{"formula": "zinc-blende GaAs", "sg": "F-43m", "case": "+0.75% shear strain between [110] and [001]", "xc": "PBE+D3", "remark": "doubtful: the gap is so narrow that the bands may be inverted", "directionally averaged hole effective mass (harmonic mean) [m0]": 0.048, "expt.": "unstrained GaAs (F-43m): hole mass 0.5 m_e (averaged)"}
{"formula": "FeAs2", "sg": "Pnnm", "xc": "PET-OMAD-S (machine-learned potential)", "volume [Å³ per atom]": 14.8, "expt.": "volume 15.24 Å³/atom (diffraction)"}